Calculated properties

When a-Hf0.41Zr0.39Al0.2O1.9 is calculated with r2SCAN+rVV10 (remark: a learned potential made the glass), the high-frequency dielectric constant is 4.26 and the ε(0) is 20.1.

When La2SiP4 (P21/m) is calculated with DFT (r2SCAN), the average Bader volume of La is 21.3 Å³, the average Bader volume of Si is 9.0 Å³ and the average Bader volume of P is 27.4 Å³.

We ran r2SCAN+U on the chromium tin oxide CrSnO2 (P6_3/mmc) and found that its formation energy from the elements is -1.76 eV per atom.

When TaFeRuGe (F-43m) is calculated with DFT (r2SCAN) (remark: metallic, and in good metals electrons carry most of the heat), the Pugh ratio (K/G) is 3.19, the P-wave velocity V_P is 5.10 km/s, the shear wave velocity is 2.40 km/s, the average elastic wave velocity v_m is 2.70 km/s, the θ_D is 333 K and the minimum phonon thermal conductivity is 0.95 W/(m K).

We ran r2SCAN+rVV10 on Y6Sb3As2Se (C2/m) and found that its L* value is 67, its colour parameter a* is 1, its colour coordinate b* is 2 and its C* is 2.

We ran r2SCAN+rVV10 on ethanol (C2H6O) (Pc) and found that its atomic volume is 7.6 Å3/atom. Experiment gives it a volume of 8.29 Å³/atom (87 K, diffraction).

When HP2-silicon disulfide (temperature: 300 K) is calculated with DFT (r2SCAN), the median phonon mean free path for heat conduction is 37 nm, the thermal-conductivity-weighted median phonon group velocity is 2.2 km/s and the κ-weighted median phonon relaxation time is 15 ps.

We ran AMSET without the carriers' screening of phonons (r2SCAN's bands fitted to HSE06's, with spin-orbit coupling) on HgCd2SeS2 (Cmc21) and found that its AMSET-calculated hole mobility μ_h at 600 K is 5 cm²/Vs, its AMSET-calculated p-type power factor maximized over carrier concentration at 600 K is 8.1 μW/(cm K²), its Seebeck coefficient calculated with AMSET at 600 K and a hole concentration of 10¹⁹ cm⁻³ is 440 uV/K, its ZT_max (p-type, T = 600 K, κ_ph assumed) is 0.32, its second-best-axis μ_p at 600 K computed with AMSET is 6 cm²/Vs and its inverse hole lifetime due to polar phonons in the impurity-free crystal at 600 K is 268.2 per ps.

We ran LDA (VWN) on the V-Ni compound VNi7 (P-6m2) and found that its calculated band gap E_g is 0.00 eV.

When F_O in wolframite-type scandium tantalate (Wyckoff position 4g (0.24, 0.12, 0.59)) is calculated with hybrid DFT (HSE06), the donor level (1+/0) above E_v is 4.96 eV, the donor level (1+/0) below E_c is 0.86 eV, the acceptor level (0/1-) above E_v is 5.00 eV and the acceptor level (0/1-) below E_c is 0.82 eV.

When a (0 1 0) slab of silver zinc gallium sulfide AgZnGaS3 (Cm) (slab thickness = 9.5 Å) is calculated with r2SCAN+D3(BJ) (remark: doubtful: it includes the strain energy of another functional's geometry), the γ_surf is 0.57 J/m².

When SrZrO3/KTaxNb1−xO3 (x = 0.5) grown on SrZrO3(001) is calculated with a dielectric-dependent hybrid+SOC (remark: this method failed a lab check: barrier for electrons), the CBO (second layer − the first layer) is -2.19 eV.

We ran r2SCAN+rVV10 with HSE06 band edges on Mo_i in cubic indium(III) arsenide (F-43m) (under the most favorable growth conditions for the defect) (remark: further charges may be stable) and found that its charge-state +4 formation energy (E_F at the VB maximum) is 3.17 eV, its charge-state +3 formation energy (E_F at the VB maximum) is 2.60 eV, its charge-state +2 formation energy (E_F at the VB maximum) is 2.69 eV and its charge-state +1 formation energy (E_F at the VB maximum) is 3.05 eV.

We ran r2SCAN+D3(BJ) on V_Mg (q = 0) in magnesium gold antimonide MgAuSb (I-4m2) (24-atom supercell at -2% (001) epitaxial strain) and found that its density of electronic states g(E) within roughly 0.4 eV on either side of the Fermi level is 0.161 states/eV per atom.

We ran r2SCAN+U on the yttrium nickel manganese oxide Y4NiMn3O12 (P-1) and found that its atomic volume is 11.1 Å3/atom.

When C15H15N3O2S (P-1) is calculated with r2SCAN+rVV10, the m_e* (DOS) is 7.4 mₑ, the effective density of states at the conduction band edge at 300 K is 5e+20 cm⁻³, the spacing of the two lowest CBs is 0.00 eV, the effective mass (holes) is 3.3 mₑ, the hole DOS mass m_dh is 3.8 mₑ and the effective density of states in the valence band at 300 K is 1.8e+20 cm⁻³.

When the Sr-Ag-Zn compound SrAg4Zn (P-6m2) (+2% (0001) biaxial strain) is calculated with DFT (LDA), the E(ε) − E(0) is 5.731 meV per atom and the mean biaxial stress (tension positive) is 2.308 GPa.

When Sc4As2TeSe (P2/m) is calculated with DFT (r2SCAN), the imaginary part of the interband dielectric function at 3 eV is 7.9 and the imaginary part of the interband dielectric function at 5 eV is 9.7.

We ran DFT (PBEsol) on Sc4GaAlN6 (Amm2) and found that its frequency of the lowest Γ-point optical mode (negative values denote imaginary frequencies) is 96.65 cm⁻¹.

When the Pd-Cu-Bi compound Pd2CuBi (Fm-3m) is calculated with DFT (r2SCAN), the bulk modulus B_0 is 129 GPa.

We ran DFT (r2SCAN) on the Mg-Ag compound Mg4Ag5 (Immm) and found that its imaginary part of the interband dielectric function at 0.5 eV is 108, its imaginary part of the interband dielectric function at 0.75 eV is 36, its imaginary part of the interband dielectric function at 1 eV is 14, its imaginary part of the interband dielectric function at 1.25 eV is 7.5, its imaginary part of the interband dielectric function at 1.5 eV is 5.6 and its imaginary part of the interband dielectric function at 2 eV is 9.4.

When C15H10ClNO (P-1) is calculated with r2SCAN+rVV10, the 2p orbital population per C atom (occupied states) is 2.8, the occupied C 2p band center relative to the valence band maximum is -4.65 eV, the 1s orbital population per H atom (occupied states) is 0.7, the occupied H 1s band center relative to the valence band maximum is -5.73 eV, the 2p orbital population per O atom (occupied states) is 4.0 and the occupied O 2p band center relative to the valence band maximum is -5.32 eV.

We ran DFT (r2SCAN) on titanium monoboride(1 1 2) (Pnma) and found that its work function Φ is 3.79 eV.

We ran optB88-vdW+U on SrCuO6I (P312) ([1-100] axis strained by +1.5%, remaining dimensions unchanged) and found that its maximum local spin moment is 0.892 μ_B.

We ran DFT (r2SCAN) on the barium platinum sulfide Ba6Pt2S (R-3) and found that its elastic stiffness C11 is 27.8 GPa, its elastic stiffness C12 is 9.2 GPa, its elastic stiffness C13 is 8.7 GPa, its elastic stiffness C33 is 34.7 GPa, its elastic stiffness C44 is 5.3 GPa and its elastic stiffness C14 is 1.3 GPa.

When Ba8As3PI4 (R-3m) is calculated with r2SCAN+rVV10, the electric field gradient (EFG) V_zz at arsenic nuclei is 3.05 ×10²¹ V/m², the As quadrupolar asymmetry parameter η_Q is 0.13, the absolute value of the nuclear quadrupole coupling constant of arsenic is 22.9 MHz, the highest ν_NQR(As) is 11.5 MHz, the electric field gradient (EFG) V_zz at phosphorus nuclei is 1.21 ×10²¹ V/m² and the P quadrupolar asymmetry parameter η_Q is 0.00.

When BaCu(SeO3)2(1 0 0) (Pmn2_1) (Se termination above O, from the bulk band edges) is calculated with DFT (r2SCAN), the surface ionization energy is 5.17 eV.

When the indium bismuth selenide In2BiSe (P4/mmm) is calculated with DFT (PBEsol), the atomic volume is 27.2 Å3/atom.

We ran DFT (r2SCAN) on BaBeSbH (P3m1) (at the lattice parameters of SrBeSbH) and found that its ε_s is 12.5.

We ran r2SCAN+U on the aluminum chromium molybdenum oxide AlCrMoO6 (P4_2nm) (temperature: 300 K) and found that its upper cut-off frequency enclosing 50% of the integrated spectral thermal conductivity κ(ω) is 99 cm⁻¹ and its upper cut-off frequency enclosing 90% of the integrated spectral thermal conductivity κ(ω) is 248 cm⁻¹.

When Br_Se in zinc rhodium selenide ZnRh2Se4 (Fd-3m) (under the most favorable growth conditions for the defect) is calculated with r2SCAN with HSE06 band edges (remark: further charges may be stable), the formation energy (E_F = E_g/2) is 0.74 eV.

When cuprite Cu2O(111)/4H SiC(0001)A is calculated with r2SCAN+rVV10 with HSE06 band edges, the VBO (film − the substrate) is 0.530 eV and the CBO (film − the substrate) is -0.659 eV.